- HfTi2C2N [P-3m1]: r2SCAN phonon-limited resistivity at 300 K 15 μΩ cm
- fcc Ca [Fm-3m], at 0.5 GPa: PBEsol phonon-limited resistivity at 300 K 11 μΩ cm; vs measured: Ca (fcc, Fm-3m) at ambient pressure: resistivity 3.43 μΩ cm
- SnCu2Sb [P-6m2]: r2SCAN phonon-limited resistivity at 300 K 10 μΩ cm
- HfMoSi4 [P4/mmm]: PBEsol phonon-limited resistivity at 300 K 20 μΩ cm
- ε-TiH2 [I4/mmm], at 7.5 GPa: PBEsol (remark: doubtful) phonon-limited resistivity at 300 K 18 μΩ cm; vs measured: TiH2 (Fm-3m) at ambient pressure: resistivity 71 μΩ cm (polycrystal, 298 K, AC impedance at 10 Hz)
- AuGa2 [Fm-3m], at 5 GPa: r2SCAN phonon-limited resistivity at 300 K 9 μΩ cm; vs measured: AuGa2 (Fm-3m) at ambient pressure: resistivity 13 μΩ cm (295 K, quoted from Jan et al.)
- Sc3InB [Pm-3m], on the lattice of Sc3InN: PBEsol phonon-limited resistivity at 300 K 84 μΩ cm
- face-centered cubic hafnium: PBEsol phonon-limited resistivity at 300 K 28 μΩ cm; vs measured: Hf (P63/mmc): resistivity 35 μΩ cm (293 K)
- Ta2NbC3 [I4/mmm]: PBEsol phonon-limited resistivity at 300 K 17 μΩ cm
- L12 trinickel silicide, -2.4% uniaxial strain along [110]: PBEsol (remark: doubtful) phonon-limited resistivity at 300 K 33 μΩ cm; vs measured: unstrained Ni3Si (Pm-3m): resistivity 93 μΩ cm (293 K)
- CrB-type niobium monoboride [Cmcm]: PBEsol phonon-limited resistivity at 300 K 9 μΩ cm; vs measured: resistivity 64.5 μΩ cm (CrB type, ceramic, hot-pressed)
- YCuSi [P6_3/mmc]: PBEsol phonon-limited resistivity at 300 K 38 μΩ cm
- BaCuGe [P63/mmc]: PBEsol phonon-limited resistivity at 300 K 35 μΩ cm
- Rh6Sn5B2 [P-62m]: r2SCAN phonon-limited resistivity at 300 K 19 μΩ cm
- ScZr2NbC4 [I4/mmm]: r2SCAN phonon-limited resistivity at 300 K 37 μΩ cm
- rock-salt hafnium mononitride [Fm-3m]: PBEsol (remark: doubtful) phonon-limited resistivity at 300 K 11 μΩ cm; vs measured: resistivity 33 μΩ cm (cubic, 298 K)
- HfZrN2 [P4/mmm], on the lattice of HfZrC2: PBEsol phonon-limited resistivity at 300 K 16 μΩ cm
- NbWC [P4/nmm]: PBEsol phonon-limited resistivity at 300 K 25 μΩ cm
- RuOsSi2 [Fm-3m]: r2SCAN phonon-limited resistivity at 300 K 4 μΩ cm
- Cu3Al [P6_3/mmc]: r2SCAN phonon-limited resistivity at 300 K 4 μΩ cm
- NiCuAl [P3m1]: PBEsol phonon-limited resistivity at 300 K 8 μΩ cm
- RhPtNiAl3 [P4mm]: PBEsol phonon-limited resistivity at 300 K 13 μΩ cm
- Al [Fm-3m]: r2SCAN phonon-limited resistivity at 300 K 2 μΩ cm; vs measured: resistivity 2.82 μΩ cm (fcc, 293 K)
- BaRhSn2Sb [I4mm]: r2SCAN phonon-limited resistivity at 300 K 31 μΩ cm
- CaMg2 [Fd-3m]: PBEsol phonon-limited resistivity at 300 K 10 μΩ cm
- TiVGe2 [P4/mmm]: r2SCAN phonon-limited resistivity at 300 K 91 μΩ cm
- B2 RuZr: PBEsol (remark: doubtful) phonon-limited resistivity at 300 K 6 μΩ cm
- δ′-dititanium nitride: r2SCAN phonon-limited resistivity at 300 K 38 μΩ cm
- ZrCoAl5 [P4/mmm]: r2SCAN phonon-limited resistivity at 300 K 10 μΩ cm
- Li2IrPd [P-6m2]: PBEsol phonon-limited resistivity at 300 K 7 μΩ cm
- Pd3CdTl2 [P6/mmm]: PBEsol phonon-limited resistivity at 300 K 12 μΩ cm
- AlB2-type titanium diboride [P6/mmm], -1.5% biaxial strain in the (0001) plane: r2SCAN phonon-limited resistivity at 300 K 6 μΩ cm; vs measured: unstrained TiB2 (P6/mmm): resistivity 7 μΩ cm